DFT results

Ba5Si2N6 in P212121, no. 19, nitrogen on the silicon site, Wyckoff 4a, (x, y, z) = (0.19, 0.38, 0.15), μ_i fixed by the compound's decomposition products by r²SCAN with HSE06 band edges → energy of defect formation with the Fermi level at the gap centre 3.01 eV
NiIn(BO3)2 in P-1, no. 2 by r²SCAN+U → net spin moment 0.00 μB/atom
CaSc4Ni5 in P4/mmm by r2SCAN → reflectance dip wavelength 490 nm, dip reflectivity R_dip 35 %
V4HfTiO10 in Amm2, neutral O vacancy (next to 1 Hf and 2 V), 48-atom cell, from the pure elements by PBEsol (remark: doubtful: two programs disagree under PBEsol) → formation energy E_f 5.64 eV
Cs2AgP2O7 in Cc, no. 9 by r2SCAN → electron m* at 12° relative to the a–b plane normal 2.3 m_0, effective mass m_n* for electrons 12° away from the a axis 26 m_0
C6H16O4SSn in P-1, no. 2 by r²SCAN+rVV10 → elastic modulus c44 8.1 GPa, elastic modulus c55 4.5 GPa, elastic modulus c66 2.3 GPa, elastic modulus c14 1.6 GPa, elastic modulus c15 -0.8 GPa, elastic modulus c16 -0.8 GPa
delafossite CuAlO2 in R-3m, Mn on Cu's site, in the growth that favours it most by r²SCAN with HSE06 band edges → charge-state 0 formation energy (E_F at the VB maximum) 2.25 eV, charge-state -1 formation energy (E_F at the VB maximum) 5.48 eV
Be2C3 in Pnnm, no. 58 by MACE-MPA-0+D3(BJ) (machine-learned potential) (remark: doubtful: it relaxed to a cell whose proportions differ from the given one's by over 8%; without LO-TO splitting) → highest phonon wavenumber at q = 0 (without LO–TO splitting) 1520 cm^-1
Ag3Zn2In in Pmmn by r2SCAN → elastic modulus c44 31.0 GPa, elastic modulus c55 30.7 GPa, elastic modulus c66 36.0 GPa
γ-KNO3 (11-20) deposited on tetragonal InGaAs2 (100) [zincblende (110)] by r²SCAN+rVV10 → work of separation 0.45 J/m², minimum distance across the interface d_min 2.43 Å, interface dipole (ID) -1.24 eV
Fe3V2W(PO4)6 in R3, no. 146 by r²SCAN+U shifted to the HSE06 gap → calculated blueshift of the absorption onset from the bandgap 0.01 eV, energy at which direct absorption first reaches 10 per micrometre 1.82 eV, limiting efficiency of a 0.5-micrometre-thick solar cell based on the direct absorption spectrum 24.4 %
rutile TaO2 in P42/mnm, -2.4% biaxial strain in the (110) plane by PBEsol → mean atomic volume 11.3 Å³/atom; vs measured: unstrained TaO2 (I41/a): volume = 11.31 Å³/atom (diffraction)